Computed values

At the HSE level, C2H6N4S2 (space group C2/c) shows a calculated band gap Eg of 4.7 eV. According to HSE06+D3, AlCl₂I (space group C2/m, #12) (remark: doubtful: it relaxed to a cell whose proportions differ from the given one's by over 8%) has a calculated band gap Eg of 5.0 eV. According to HSE, Ba₂CuAgAs₂ (space group P-6m2, #187) has a calculated band gap Eg of 0.5 eV. According to HSE, GdClF₂ (space group Cmcm, #63) has a calculated band gap Eg of 6.4 eV. According to HSE, NpI₃ (space group P6₃/m, #176) (remark: not the ground state) has a calculated band gap Eg of 2.7 eV. At the HSE level, Sr₂PdSb₂ (space group C2/m, #12) shows a calculated band gap Eg of 0.0 eV. At the HSE level, TaZn₇ (space group Fm-3m, #225) (uniaxially strained by +3% along [111], zero transverse strain) shows a calculated band gap Eg of 0.0 eV. According to HSE, Ga₂AlBP₄ (space group R3m, #160) has a calculated band gap Eg of 1.7 eV. At the DSH level, orthorhombic SiS₂ (space group Ibam, #72) (+5.4% shear deformation between [100] and [010]) (remark: doubtful: differences from other cells or methods may come from unequal k-meshes, smearings or other settings) shows a calculated band gap Eg of 4.7 eV. At the HSE06+D3(BJ) level, MnS₂ (space group Fmm2, #42) shows a calculated band gap Eg of 0.0 eV. As measured, MnS2 (Pa-3) has a band gap of 2.0 eV (approximate value quoted from Zhou et al.). At the HSE level, In₂Se₅ (space group I4/m, #87) shows a calculated band gap Eg of 1.9 eV. At the DD-r2SCANH with spin-orbit coupling level, Tl₄TiO₄ (space group I-4, #82) shows a calculated band gap Eg of 2.7 eV. At the HSE level, ZnAlNO (space group Pca2₁, #29) shows a calculated band gap Eg of 3.7 eV. According to r2SCANh, AgSbO₃ (space group C2/m, #12) has a calculated band gap Eg of 1.6 eV. In the lab, AgSbO3 (phase not stated) shows a band gap of 2.58 eV. At the r2SCAN+rVV10 level, Al3AsS3 (space group P3m1) shows a calculated band gap Eg of 1.5 eV. According to G0W0@r2SCAN+U, Ni₃TeO₆ (space group R3, #146) (geometry: r2SCAN+U) has a calculated band gap Eg of 3.5 eV. In experiments on it, the optical gap is 2.6 eV (roughly, the onset of strong interband transitions, at 4.2 and 300 K, from optical transmittance, on a single crystal).